Simulation summary

Compound  Space group  System  experiment  Functional  Remark  Result
Sr3Cu3Ga  C2/m, #12  -  -  r²SCAN  -  hull distance 57 meV per atom; E_coh 2.98 eV/atom; DOS at the Fermi level 0.56 per eV per atom; γ_bare 9.24 mJ/(mol K²); D_calc 4.71 g/cm3
Ni2Se3S  C2/m  -  -  PBEsol+DMFT  -  Sommerfeld coefficient 7.188 mJ/(mol K²)
Li2CaIn  Fm-3m, #225  -  -  r²SCAN  -  hull distance 0.0 meV per atom; E_coh 2.26 eV/atom; DOS at the Fermi level 0.65 per eV per atom; γ_bare 6.16 mJ/(mol K²); D_calc 3.18 g/cm3
CeEr2YN4  P2/m, #10  -  -  r²SCAN  -  hull distance 23 meV per atom; DOS at the Fermi level 0.40 per eV per atom; γ_bare 7.44 mJ/(mol K²); D_calc 8.74 g/cm3; net magnetisation (Er-4f moments not included) 0.00 μB per formula unit
ordered CaSe0.25Te0.75  Cmmm, #65  -  -  PET-OMAD-S (machine-learned potential)  -  lowest zone-center optical phonon frequency (negative if imaginary) 57.99 cm-1; αV/3 (300 K) 16.36 10⁻⁶/K; heat-capacity-weighted average of the mode Grüneisen parameters at 300 K 1.485; isobaric heat capacity at 300 K 49.16 J/(mol K); entropy at 298.15 K 78.46 J/(mol K)
Co2Al3  I4/mmm, #139  at 1.5 GPa  -  PBEsol+DMFT  -  Sommerfeld coefficient 18.675 mJ/(mol K²)
Ta2RhPt  I4/mmm, #139  -  -  r²SCAN  -  hull distance 0.0 meV per atom; E_coh 7.39 eV/atom; DOS at the Fermi level 0.62 per eV per atom; γ_bare 5.88 mJ/(mol K²); D_calc 17.29 g/cm3; ΔHf (incl. SOC) -0.628 eV/atom
Ti3Fe8Al  R3m, #160  -  -  r²SCAN  -  hull distance 8 meV per atom; E_coh 4.79 eV/atom; DOS at the Fermi level 0.59 per eV per atom; γ_bare 16.6 mJ/(mol K²); D_calc 6.53 g/cm3
KPb2Cl5  P21/c, #14  -  -  r2SCAN+rVV10  -  isochoric molar heat capacity at 50 K 95.2 J/(mol K); isochoric molar heat capacity at 100 K 156.0 J/(mol K); isochoric molar heat capacity at 200 K 186.4 J/(mol K); isochoric molar heat capacity at 298 K 193.6 J/(mol K); isochoric molar heat capacity at 600 K 198.4 J/(mol K); isochoric molar heat capacity at 1000 K 199.2 J/(mol K)
EuNiOSe  P4/nmm, #129  -  -  r²SCAN  -  hull distance 26 meV per atom; E_coh 4.87 eV/atom; DOS at the Fermi level 0.80 per eV per atom; γ_bare 7.48 mJ/(mol K²); D_calc 7.43 g/cm3
LaPdPt  Cmcm, #63  -  -  r²SCAN  -  hull distance 49 meV per atom; E_coh 5.56 eV/atom; DOS at the Fermi level 0.31 per eV per atom; γ_bare 2.22 mJ/(mol K²); D_calc 11.6 g/cm3; ΔHf (incl. SOC) -0.967 eV/atom
La6NiRhIr2  R3, #146  -  -  r²SCAN  -  hull distance 44 meV per atom; E_coh 5.38 eV/atom; DOS at the Fermi level 0.70 per eV per atom; γ_bare 16.4 mJ/(mol K²); D_calc 7.78 g/cm3; ΔHf (incl. SOC) -0.565 eV/atom
HfCu2Zn  Fm-3m, #225  -  -  PBEsol  -  lowest zone-center optical phonon frequency (negative if imaginary) 144.3 cm-1; αV/3 (300 K) 12.44 10⁻⁶/K; heat-capacity-weighted average of the mode Grüneisen parameters at 300 K 1.915; isobaric heat capacity at 300 K 98.60 J/(mol K); entropy at 298.15 K 148.80 J/(mol K)
Cu3Ni3Sn2  Pm  -  -  PBEsol+DMFT  -  Sommerfeld coefficient 10.808 mJ/(mol K²)
Cu2Au4GaSb  R-3m, #166  -  -  r²SCAN  -  hull distance 125 meV per atom; E_coh 3.33 eV/atom; DOS at the Fermi level 0.30 per eV per atom; γ_bare 5.68 mJ/(mol K²); D_calc 13.33 g/cm3; ΔHf (incl. SOC) 0.026 eV/atom
Y3Rh2PdSn3  P-62m, #189  -  -  r²SCAN  -  hull distance 22 meV per atom; E_coh 5.08 eV/atom; DOS at the Fermi level 0.39 per eV per atom; γ_bare 8.19 mJ/(mol K²); D_calc 8.15 g/cm3; ΔHf (incl. SOC) -0.950 eV/atom
ZnTi2N3  R3m, #160  -  -  r2SCAN, harmonic  -  upper edge divided by lower edge of the lowest-frequency gap in the r2SCAN phonon spectrum (set to 1 without a gap) 1.09; r2SCAN ZPE 66.4 meV per atom; vib. entropy (298 K, r2SCAN) 114.0 J/(mol K)
melt-quenched amorphous Ta2O5–Ga2O3–TiO2–Nb2O5 (50 mol% Ta2O5, 16.4 mol% Ga2O3, 27.6 mol% TiO2, 6 mol% Nb2O5)  -  -  -  r2SCAN+rVV10  a learned potential made the glass  vibrational entropy (300 K) 2.37 k_B per atom; ZPE 72.4 meV per atom
Ru2Ni3Ag  P4/mmm, #123  -  -  PBEsol+DMFT  -  Sommerfeld coefficient 23.868 mJ/(mol K²)
La15Y4Mg  P4/mmm, #123  -  -  r²SCAN  -  E_coh 3.88 eV/atom; DOS at the Fermi level 0.82 per eV per atom; γ_bare 38.6 mJ/(mol K²); D_calc 5.51 g/cm3
LaPt2In2  P21/m, #11  -  -  r²SCAN  -  hull distance 0.0 meV per atom; E_coh 4.95 eV/atom; DOS at the Fermi level 0.38 per eV per atom; γ_bare 4.45 mJ/(mol K²); D_calc 11.68 g/cm3; ΔHf (incl. SOC) -0.911 eV/atom
L12 TiCo3  Pm-3m  -  -  PBEsol+DMFT  -  Sommerfeld coefficient 24.796 mJ/(mol K²)
post-perovskite CaPtO3  -  -  Grüneisen parameter = 1.16 (291 K, expansion and compression by neutron powder diffraction)  PET-OMAD-S (machine-learned potential)  -  lowest zone-center optical phonon frequency (negative if imaginary) 99.68 cm-1; αV/3 (300 K) 7.956 10⁻⁶/K; heat-capacity-weighted average of the mode Grüneisen parameters at 300 K 1.332; isobaric heat capacity at 300 K 96.40 J/(mol K); entropy at 298.15 K 92.35 J/(mol K)
Rh5Ni4  I4/mmm  (001) surface, 5.5 Å film  -  PBEsol+DMFT  -  Sommerfeld coefficient 84.879 mJ/(mol K²)
GdMn2O5  Pbam  -  -  r2SCAN+U  -  isochoric molar heat capacity at 50 K 16.0 J/(mol K); isochoric molar heat capacity at 100 K 50.4 J/(mol K); isochoric molar heat capacity at 200 K 112.8 J/(mol K); isochoric molar heat capacity at 298 K 148.0 J/(mol K); isochoric molar heat capacity at 600 K 184.0 J/(mol K); isochoric molar heat capacity at 1000 K 193.6 J/(mol K)
SrAs2O6  P63/mcm  -  -  r²SCAN  -  isochoric molar heat capacity at 50 K 19.8 J/(mol K); isochoric molar heat capacity at 100 K 55.8 J/(mol K); isochoric molar heat capacity at 200 K 117.0 J/(mol K); isochoric molar heat capacity at 298 K 156.6 J/(mol K); isochoric molar heat capacity at 600 K 202.5 J/(mol K); isochoric molar heat capacity at 1000 K 216.0 J/(mol K)
CuAg14Ge  Amm2, #38  -  -  r²SCAN  -  hull distance 59 meV per atom; E_coh 2.94 eV/atom; DOS at the Fermi level 0.31 per eV per atom; γ_bare 11.8 mJ/(mol K²); D_calc 10.08 g/cm3
CaSnV2O8  C2/m, #12  -  -  r²SCAN  -  isochoric molar heat capacity at 50 K 35 J/(mol K); isochoric molar heat capacity at 100 K 94 J/(mol K); isochoric molar heat capacity at 200 K 174 J/(mol K); isochoric molar heat capacity at 298 K 218 J/(mol K); isochoric molar heat capacity at 600 K 270 J/(mol K); isochoric molar heat capacity at 1000 K 288 J/(mol K)
SnClF  Pnma  -  -  r2SCAN+rVV10  -  isochoric molar heat capacity at 50 K 28.2 J/(mol K); isochoric molar heat capacity at 100 K 49.2 J/(mol K); isochoric molar heat capacity at 200 K 65.4 J/(mol K); isochoric molar heat capacity at 298 K 70.2 J/(mol K); isochoric molar heat capacity at 600 K 73.5 J/(mol K); isochoric molar heat capacity at 1000 K 74.4 J/(mol K)
Ag2Cu2F7  C2/m, #12  -  -  r²SCAN  -  hull distance 124 meV per atom; E_coh 3.26 eV/atom; DOS at the Fermi level 0.26 per eV per atom; γ_bare 6.8 mJ/(mol K²); D_calc 4.86 g/cm3
LaZrIr2Al  I-4m2, #119  -  -  r²SCAN  -  hull distance 19 meV per atom; E_coh 6.41 eV/atom; DOS at the Fermi level 0.73 per eV per atom; γ_bare 8.65 mJ/(mol K²); D_calc 10.24 g/cm3; ΔHf (incl. SOC) -0.917 eV/atom
Cs2U2ZrSe6  C2/m, #12  -  -  r2SCAN+rVV10  -  hull distance 18 meV per atom; E_coh 4.88 eV/atom; DOS at the Fermi level 0.10 per eV per atom; γ_bare 2.6 mJ/(mol K²); D_calc 5.79 g/cm3; ΔHf (incl. SOC) -1.613 eV/atom